Simulation summary

We ran a Pourbaix diagram (r2SCAN+rVV10, with tabulated energies of ions and oxides) on Bi2Th3O7Se2 (space group P-3m1) and found that its worst-case fractional loss of atoms except O and H by dissolution or volatilisation at pH 7 for potentials from −0.7 to 0.7 V is 29 %, its PBR based on oxygen-containing solid products at the largest decomposition driving force (pH 7, −0.7 to 0.7 V) is 0.5 and its worst-case Pourbaix instability (pH = 7, E = −0.7 to 0.7 V) is 0.36 eV per atom.
When CdAsP (space group I2_12_12_1) is calculated with r2SCAN+rVV10, the ρ_calc is 5.17 g/cc, the E_hull (compound itself excluded from the hull) is 24 meV atom⁻¹ and the E_coh per atom is 2.78 eV per atom.
When K3SrNiGe (space group P4/nmm) is calculated with r2SCAN meta-GGA, the volume per atom is 46.5 Å^3/atom.
When Ba3PBi (space group P6_3/mmc) is calculated with r2SCAN meta-GGA, the computed E_gap is 0.34 eV.
We ran PBEsol with the coupling to phonons on CaLa3P2Te2 (space group R-3m) and found that its γ is 4.30 mJ/(mol K²).
When AcGaGe (space group P3m1) is calculated with r2SCAN meta-GGA, the ρ_calc is 7.91 g/cc, the E_coh per atom is 4.20 eV per atom and the total density of states (TDOS) at E_F is 0.169 per eV per atom.
We ran r2SCAN meta-GGA on La3YSb2 (space group P-4m2) and found that its volume per atom is 32.7 Å^3/atom.
We ran TPSS on cubic barium tin oxide (space group Pm-3m) (input structure: Amm2 (No. 38)) and found that its computed direct gap E_g,dir is 1.509 eV. In the lab, it shows a smallest direct gap of 3.1 eV (cubic perovskite, single crystal, optical transmission).
When L12 ScAl3 (space group Pm-3m) (at 2.5 GPa) is calculated with PBE+D2, the computed E_gap is 0.00 eV.
When Na4CrSe2Br3 (space group P6_3/mmc) is calculated with r2SCAN+rVV10 (remark: the magnetic order is undecided), the largest atom-resolved magnetic moment is 3.06 μ_B, the magnetisation μ_0M is 0.15 T and the energy by which FM order is favored over the best competing order is 0.0 meV per magnetic atom.
We ran PET-OMAD-S (machine-learned potential) on wurtzite zinc(II) sulfide (space group P6_3mc) (+1.5% (0001) biaxial strain) and found that its volume per atom is 19.6 Å^3/atom. Experimentally, unstrained ZnS (P63mc) has a volume of 19.81 Å³/atom (diffraction).
When selenium disulfide (SeS2) (space group C2) is calculated with r2SCAN meta-GGA, the ρ_calc is 2.82 g/cc, the E_hull (compound itself excluded from the hull) is 50 meV atom⁻¹ and the E_coh per atom is 2.76 eV per atom.
When monoclinic KBiFe2O5 (double counting: following, kelvin: 600) is calculated with PBEsol+DMFT at 600 K, the DMFT magnetic-ion character of the band-edge states (lesser of the two edge values, 0 if there is no gap or a broad band defines it) is 33 %.
When Ba2CrO4F2 (space group C2) is calculated with HSE06 hybrid DFT, the computed E_gap is 4.35 eV.
We ran r2SCAN+D4 on GaCH3Cl2 (space group C2/m) and found that its ΔH_f is -0.66 eV per atom.
We ran r2SCAN meta-GGA on La2LuYO6 (space group P2_1/c) and found that its volume per atom is 14.9 Å^3/atom.
When B1 lithium chloride is calculated with HSE06 hybrid DFT, the computed E_gap is 7.95 eV. As measured, it has a band gap of 9.4 eV (NaCl structure).
When ScRh5P (space group P4/mmm) is calculated with r2SCAN, from the optical spectrum, the free-carrier plasma energy is 4.59 eV.
When MnVF6 (space group R-3) is calculated with r2SCAN+U, the ρ_calc is 3.46 g/cc.
We ran GGA-PBEsol on InAl2N3 (space group P3m1) and found that its G_Hill is 84.97 GPa, its Hill-averaged Young's modulus is 219.2 GPa, its C11 is 307.6 GPa, its C12 is 107.9 GPa and its C13 is 88.68 GPa.
When PdZr2S4 (space group Cm) is calculated with vdW-DF3-opt2, the total magnetic moment per atom is 0.00 μB per atom.
We ran r2SCAN meta-GGA on MgHfF6 (space group R-3) and found that its ρ_calc is 4.35 g/cc, its E_hull (compound itself excluded from the hull) is -10 meV atom⁻¹ and its E_coh per atom is 5.66 eV per atom.
We ran DFT-LDA on perovskite cesium cadmium fluoride (under biaxial strain of +2% in the (001) plane, other dimensions fixed) and found that its energy difference ΔE with respect to the unstrained lattice is 7.676 meV atom⁻¹ and its average in-plane normal stress (+ tensile, − compressive) is 3.446 GPa.
We ran r2SCAN meta-GGA on YNiSi (space group P-6m2) and found that its bandwidth of hyperbolic dispersion is 0.25 eV, its CIELAB chroma is 27, its CIELAB lightness is 82, its a* value is -3, its CIE 1976 colour parameter b* is 26 and its minimum plasma frequency over polarization directions is 3.51 eV.